Computed values

Within DFT-PBEsol, AsNi2GaO6 in R3 (on the lattice of SbNi2GaO6) is found to have a C44 of 43.90 GPa, a maximum spin magnetic moment on a single atom of 1.456 Bohr magnetons, a νH of 0.318, a longitudinal sound speed in the polycrystalline material of 6.028 km s⁻¹, a vt (polycrystal) of 3.111 km s⁻¹ and a Debye temperature ΘD from the average sound velocity of 478.2 K.
Within MACE-MPA-0 (machine-learned potential), CuCa2LiO4 in P4/mmm is found to have a C44 of 39.54 GPa, a νH of 0.264, a longitudinal sound speed in the polycrystalline material of 7.181 km s⁻¹, a vt (polycrystal) of 4.069 km s⁻¹ and a Debye temperature ΘD from the average sound velocity of 589.3 K.
TaZrWMo in F-43m was studied in DFT-PBEsol, where its C44 equals 46.37 GPa, its νH equals 0.380, its longitudinal sound speed in the polycrystalline material equals 4.609 km s⁻¹, its vt (polycrystal) equals 2.028 km s⁻¹ and its Debye temperature ΘD from the average sound velocity equals 264.1 K.
Within PET-MAD-S 1.6 (machine-learned potential), VNbSe5 in P4/nmm is found to have a C44 of 7.79 GPa, a νH of 0.320, a longitudinal sound speed in the polycrystalline material of 3.293 km s⁻¹, a vt (polycrystal) of 1.695 km s⁻¹ and a Debye temperature ΘD from the average sound velocity of 184.2 K.
Ir8HfMg3 in P3m1 was studied in MACE-MPA-0 (machine-learned potential), where its C44 equals 27.72 GPa, its νH equals 0.394, its longitudinal sound speed in the polycrystalline material equals 4.280 km s⁻¹, its vt (polycrystal) equals 1.791 km s⁻¹ and its Debye temperature ΘD from the average sound velocity equals 237.5 K.
Mo2Ta5 in R-3m was studied in PET-OMat-S (machine-learned potential), where its C44 equals 60.05 GPa, its νH equals 0.385, its longitudinal sound speed in the polycrystalline material equals 4.277 km s⁻¹, its vt (polycrystal) equals 1.851 km s⁻¹ and its Debye temperature ΘD from the average sound velocity equals 240.1 K.
Within DFT-HSE06, rock-salt NbC in Fm-3m is found to have a C44 of 195.6 GPa, a νH of 0.219, a longitudinal sound speed in the polycrystalline material of 8.996 km s⁻¹, a vt (polycrystal) of 5.399 km s⁻¹ and a Debye temperature ΘD from the average sound velocity of 798.6 K. As measured, it has a C44 of 150 GPa (rock salt, single crystal), a Poisson's ratio of 0.22 (experiment of Brown et al. 1966) and a Debye temperature of 740 K (NaCl type, from elastic constants).
Within MACE-MPA-0 (machine-learned potential), Sn4AgPd2 in R-3m is found to have a C44 of 21.33 GPa, a νH of 0.368, a longitudinal sound speed in the polycrystalline material of 3.321 km s⁻¹, a vt (polycrystal) of 1.516 km s⁻¹ and a Debye temperature ΘD from the average sound velocity of 179.0 K.
Within MACE-MPA-0 (machine-learned potential), TiCo2NiSi5 in P3m1 is found to have a C44 of 55.37 GPa, a νH of 0.342, a longitudinal sound speed in the polycrystalline material of 7.068 km s⁻¹, a vt (polycrystal) of 3.461 km s⁻¹ and a Debye temperature ΘD from the average sound velocity of 484.8 K.
Al4Zr2TiO12 in R-3 was studied in SevenNet-l3i5 (machine-learned potential), where its C44 equals 110.2 GPa, its maximum phonon frequency at Γ (simulation cell) equals 764.1 cm^-1, its mixing energy relative to Al4Ti3O12 and Al4Zr3O12 in the R-3 structure equals 33.86 meV atom⁻¹, its νH equals 0.285, its longitudinal sound speed in the polycrystalline material equals 8.811 km s⁻¹ and its vt (polycrystal) equals 4.832 km s⁻¹.
Within PET-MAD-S 1.6 (machine-learned potential), ZnRh2Ge in P4/mmm is found to have a C44 of 77.97 GPa, a νH of 0.323, a longitudinal sound speed in the polycrystalline material of 4.949 km s⁻¹, a vt (polycrystal) of 2.529 km s⁻¹ and a Debye temperature ΘD from the average sound velocity of 353.7 K.
Within PET-OMat-S (machine-learned potential), Ga6Ba5 in P-6m2 (on the lattice of Ba5Al6) is found to have a C44 of 10.18 GPa, a νH of 0.261, a longitudinal sound speed in the polycrystalline material of 2.641 km s⁻¹, a vt (polycrystal) of 1.502 km s⁻¹ and a Debye temperature ΘD from the average sound velocity of 155.4 K.
Within DFT-r2SCAN, MnFrBr3 in P6_3/mmc (remark: not the ground state) is found to have a C44 of 3.74 GPa, a maximum spin magnetic moment on a single atom of 4.603 Bohr magnetons, an orbital moment of the most magnetic element of 0.013 Bohr magnetons, a νH of 0.294, a longitudinal sound speed in the polycrystalline material of 2.189 km s⁻¹ and a vt (polycrystal) of 1.183 km s⁻¹.
Within N12, UPTe in P4/nmm is found to have a C44 of 13.86 GPa and a maximum spin magnetic moment on a single atom of 1.638 Bohr magnetons. Experiment gives UPTe (UGeTe type, I4/mmm) an ordered moment of 1.4 μB (for U).
Within PET-OMat-S (machine-learned potential), CoNi2Al in R-3m is found to have a C44 of 71.69 GPa, a νH of 0.308, a longitudinal sound speed in the polycrystalline material of 6.052 km s⁻¹, a vt (polycrystal) of 3.185 km s⁻¹ and a Debye temperature ΘD from the average sound velocity of 468.6 K.
wurtzite mercury(II) telluride was studied in WC, where its C44 equals 11.20 GPa, its νH equals 0.354, its longitudinal sound speed in the polycrystalline material equals 2.750 km s⁻¹, its vt (polycrystal) equals 1.307 km s⁻¹ and its Debye temperature ΘD from the average sound velocity equals 134.2 K. Experimentally, HgTe (F-43m) has a Poisson's ratio of 0.344 (isotropic average of measured elastic constants), a longitudinal speed of sound of 2.76 km/s (298 K) and a Debye temperature of 141.5 K.
Ag3BiTe4 in I-42m was studied in PET-OMAD-S (machine-learned potential), where its C44 equals 9.97 GPa, its νH equals 0.423, its longitudinal sound speed in the polycrystalline material equals 2.825 km s⁻¹, its vt (polycrystal) equals 1.033 km s⁻¹ and its Debye temperature ΘD from the average sound velocity equals 109.0 K.
Within DFT-PBEsol, B1 hafnium(III) nitride is found to have a C44 of 126.3 GPa, a νH of 0.254, a longitudinal sound speed in the polycrystalline material of 6.090 km s⁻¹, a vt (polycrystal) of 3.496 km s⁻¹ and a Debye temperature ΘD from the average sound velocity of 514.9 K. When HfN (Fm-3m) is measured, the C44 is 150 GPa (295 K, neutron scattering), the Poisson's ratio is 0.28 (sound velocity) and the Debye temperature is 421 K (B1, calorimetric, computed per mole of metal atoms, not per mole of all atoms, low-temperature specific heat).
Within DFT-PBEsol, ZnGeIn4O8 in R3m is found to have a C44 of 42.55 GPa, a νH of 0.348, a longitudinal sound speed in the polycrystalline material of 5.495 km s⁻¹, a vt (polycrystal) of 2.653 km s⁻¹ and a Debye temperature ΘD from the average sound velocity of 375.8 K.
Within PET-OMat-S (machine-learned potential), Ni2ScCaAs2 in P-3m1 is found to have a C44 of 39.01 GPa, a νH of 0.328, a longitudinal sound speed in the polycrystalline material of 4.462 km s⁻¹, a vt (polycrystal) of 2.258 km s⁻¹ and a Debye temperature ΘD from the average sound velocity of 289.4 K.
Within DFT-PBEsol, PtCo6Ni in P-6m2 is found to have a C44 of 106.4 GPa, a νH of 0.289, a longitudinal sound speed in the polycrystalline material of 5.985 km s⁻¹, a vt (polycrystal) of 3.260 km s⁻¹ and a Debye temperature ΘD from the average sound velocity of 485.5 K.
In2BaO4 in R-3m was studied in MACE-MPA-0+D3(BJ) (machine-learned potential), where its C44 equals 28.65 GPa and its νH equals 0.394.
Within MACE-MPA-0 (machine-learned potential), Zn3AuAg2 in R-3m is found to have a C44 of 33.14 GPa, a νH of 0.341, a longitudinal sound speed in the polycrystalline material of 3.569 km s⁻¹, a vt (polycrystal) of 1.752 km s⁻¹ and a Debye temperature ΘD from the average sound velocity of 229.6 K.
Within DFT (LDA), In6P2AsSb3 in P3m1 is found to have a C44 of 20.59 GPa, a νH of 0.297, a HV (empirical estimate) of 3.831 GPa, a longitudinal sound speed in the polycrystalline material of 3.975 km s⁻¹, a vt (polycrystal) of 2.136 km s⁻¹ and a Debye temperature ΘD from the average sound velocity of 229.4 K.
Within MACE-MPA-0 (machine-learned potential), NbAgKRbO4 in I-4 is found to have a C44 of 15.27 GPa, a maximum phonon frequency at Γ (simulation cell) of 748.4 cm^-1, a νH of 0.368, a longitudinal sound speed in the polycrystalline material of 3.688 km s⁻¹, a vt (polycrystal) of 1.683 km s⁻¹ and a Debye temperature ΘD from the average sound velocity of 203.8 K.
Within MACE-MPA-0 (machine-learned potential), RuCoFeCr in I-4m2 (1 + 1 superlattice) is found to have a C44 of 146.2 GPa, a maximum phonon frequency at Γ (simulation cell) of 242.7 cm^-1, a νH of 0.269, a longitudinal sound speed in the polycrystalline material of 6.123 km s⁻¹, a vt (polycrystal) of 3.445 km s⁻¹ and a Debye temperature ΘD from the average sound velocity of 501.1 K.
Within PET-OMAD-S+D3(BJ) (machine-learned potential), GaCuBr4 in I-4 is found to have a C44 of 16.06 GPa, a νH of 0.272, a longitudinal sound speed in the polycrystalline material of 2.604 km s⁻¹, a vt (polycrystal) of 1.456 km s⁻¹ and a Debye temperature ΘD from the average sound velocity of 163.3 K.
ScInN2 in I41/amd was studied in PET-MAD-S 1.6+D3(BJ) (machine-learned potential), where its C44 equals 144.7 GPa, its νH equals 0.244, its longitudinal sound speed in the polycrystalline material equals 7.438 km s⁻¹, its vt (polycrystal) equals 4.329 km s⁻¹ and its Debye temperature ΘD from the average sound velocity equals 627.9 K.
CuPtW2Nb4 in R-3m was studied in SevenNet-0 (machine-learned potential), where its C44 equals 15.18 GPa, its νH equals 0.463, its longitudinal sound speed in the polycrystalline material equals 4.253 km s⁻¹, its vt (polycrystal) equals 1.118 km s⁻¹ and its Debye temperature ΘD from the average sound velocity equals 148.8 K.
Ag4Mg2Sr in I4/mmm was studied in PET-OMat-S (machine-learned potential), where its C44 equals 16.94 GPa, its νH equals 0.328, its longitudinal sound speed in the polycrystalline material equals 3.616 km s⁻¹, its vt (polycrystal) equals 1.831 km s⁻¹ and its Debye temperature ΘD from the average sound velocity equals 218.4 K.
CdGa2SnAs4 in I-42m was studied in DFT-PBEsol, where its C44 equals 40.88 GPa, its maximum phonon frequency at Γ (simulation cell) equals 239.7 cm^-1, its νH equals 0.281, its longitudinal sound speed in the polycrystalline material equals 4.311 km s⁻¹, its vt (polycrystal) equals 2.379 km s⁻¹ and its Debye temperature ΘD from the average sound velocity equals 269.2 K.
Within MACE-MPA-0+D3(BJ) (machine-learned potential), Zn3Hg2MgSe6 in P3m1 is found to have a C44 of 12.85 GPa, a νH of 0.365, a longitudinal sound speed in the polycrystalline material of 3.559 km s⁻¹, a vt (polycrystal) of 1.640 km s⁻¹ and a Debye temperature ΘD from the average sound velocity of 186.9 K.